At the DFT-r2SCAN level, lithium strontium orthosilicate (space group #152) shows a main component Vzz of the EFG tensor at Li of -0.14 ×10²¹ V/m², a η of the EFG at Li of 0.50, a modulus of the lithium nuclear quadrupole coupling e²Qq/h of 0.136 MHz, a highest Li NQR frequency of 0.071 MHz, a main component Vzz of the EFG tensor at Sr of -6.04 ×10²¹ V/m² and a η of the EFG at Sr of 0.88.
According to DFT-r2SCAN, the (110) face of high-temperature clinoenstatite (magnesium metasilicate) (space group #15) has a valence band maximum below the vacuum level of 7.28 eV.
According to r²SCAN+U+rVV10, MnCr2O8 (space group #147) has an electron mass m* in the basal (ab) plane of 4.8 m_0 and an electron effective mass along c of 19 m_0.
At the r²SCAN+U level, orthoferrite SmFeO3 shows a vib. free energy (50 K) of 60 meV per atom, a vib. free energy (100 K) of 58 meV per atom, a vib. free energy (200 K) of 49 meV per atom, a vib. free energy (298 K) of 32 meV per atom, a vib. free energy (600 K) of -59 meV per atom and a vib. free energy (1000 K) of -235 meV per atom.
According to DFT-r2SCAN, KHg2InSe4 (space group #23) has a mean atomic volume of 31.5 Å3/atom.
At the DFT-r2SCAN level, WIr (space group P4/mmm) shows a mean atomic volume of 14.9 Å3/atom. In experiments on WIr (Pmma), the volume is 14.78 Å³/atom (diffraction).
At the DFT-PBEsol level, SrNiSi2 (space group R3m) shows a formation energy from the elements of -0.54 eV per atom.
At the DFT-r2SCAN level, aluminogermanate sodalite Na4Al3Ge3O12Br shows a NLO coefficient d_powder of 0.59 pm/V, a maximum second-order NLO coefficient d for co-polarized fundamental and SH waves of 0.81 pm/V, a refr. index of 1.541 and a Miller's delta of 0.228 pm/V.
According to r²SCAN with spin–orbit coupling, free holes in antimony triselenide (space group #11) (remark: The undoped crystal's own electrons and holes change the coefficient by 10 μV/K or more up to 10¹⁸ per cm³ at 600 K and up to 10¹⁹ at 900 K, and the second set's often at heavier doping and lower temperature too. Those values hang on the gap, and on giving electrons and holes the same relaxation time. r2SCAN usually makes a gap too narrow. HSE06 gives these bands a gap of 0.42 eV) has a maximum PF/τ at 300 K of 7.4 ×10¹⁰ W/(m K² s) and a maximum PF/τ at 900 K of 26 ×10¹⁰ W/(m K² s).
At the DFT-r2SCAN level, La2IrAgC (space group #123) shows a formation energy from the elements of -0.52 eV per atom.
According to r²SCAN+rVV10, TlGdSiSe4 (space group #4) has a magnetization M of 0.00 μ_B/atom.
At the DFT-r2SCAN level, La2Pt4GeSi3 (space group #115) shows a modulus of the germanium nuclear quadrupole coupling e²Qq/h of 38.5 MHz and a highest Ge NQR frequency of 6.42 MHz.